Simulation summary

GaAl3BSb5 (space group R3m) | DFT (PBEsol) | volume 27 Å³/atom
CoPtNi3Al5 (space group P4mm), P4mm order with 9% unlike pairs | DFT (PBEsol) | volume 12 Å³/atom
orthorhombic ordered Mg$_{0.75}$Cd$_{0.25}$S (space group Cmmm) | PBEsol+D3(BJ) | volume 18 Å³/atom
TiPtSi (space group Pnma) | PET-OMat-S (machine-learned potential) | volume 15 Å³/atom
cubic LaAgAuSn (space group F-43m) | r2SCAN meta-GGA | volume 23 Å³/atom
orthorhombic La$_2$YIr (space group Pnma) | r2SCAN meta-GGA | volume 30 Å³/atom
C5H16N2O11S2U (space group P-1) | r2SCAN+rVV10 | volume 9 Å³/atom [expt.: volume 8.99 Å³/atom (150 K, diffraction)]
triclinic C$_{12}$H$_{14}$N$_2$O$_3$S (space group P-1) | r2SCAN+rVV10 | volume 9 Å³/atom
tetragonal Ba$_2$Ca$_2$As$_2$O (space group I4/mmm) | r2SCAN meta-GGA | volume 27 Å³/atom
trigonal Sr$_3$Rh$_2$Pd$_2$As$_4$ (space group P-3m1) | r2SCAN meta-GGA | volume 22 Å³/atom
tetragonal Sr$_2$Ir$_4$Ga$_3$Ge (space group P-4m2) | r2SCAN meta-GGA | volume 19 Å³/atom
trigonal VInSbF$_6$ (space group P3), FM configuration | r2SCAN+rVV10 | volume 16 Å³/atom
monoclinic Au$_4$MoO$_4$ (space group P2/c) | r2SCAN meta-GGA | volume 15 Å³/atom
BiCrAsO6 (space group C2) | r2SCAN+U | volume 12 Å³/atom
rhombohedral Ba$_3$Rh$_7$Si$_2$ (space group R-3m) | r2SCAN meta-GGA | volume 19 Å³/atom
Zr5CoSn3 (space group P63/mcm) | r2SCAN meta-GGA | volume 21 Å³/atom
MgFeGe2O6 (space group C2/c) | r2SCAN+U | volume 11 Å³/atom
rhombohedral Mg$_2$Sn$_5$S$_5$Se$_2$ (space group R3m) | PET-OMAD-S (machine-learned potential) | volume 23 Å³/atom
orthorhombic Rb$_2$AuNbS$_4$ (space group Fddd) | r2SCAN+rVV10 | volume 28 Å³/atom
orthorhombic CaLa (space group Pmmn) | r2SCAN meta-GGA | volume 40 Å³/atom
monoclinic C$_6$H$_9$AlF$_3$NO (space group P2$_1$/c) | r2SCAN+D3(BJ) (remark: doubtful: two programs disagree under rVV10) | volume 10 Å³/atom
rhombohedral Sc$_8$C$_3$N (space group R-3m) | r2SCAN meta-GGA | volume 17 Å³/atom
monoclinic Pd$_8$Pt$_2$Ga (space group C2/m) | r2SCAN meta-GGA | volume 15 Å³/atom
tetragonal Ba$_3$Sc$_2$O$_5$S (space group P4/mmm) | r2SCAN meta-GGA | volume 18 Å³/atom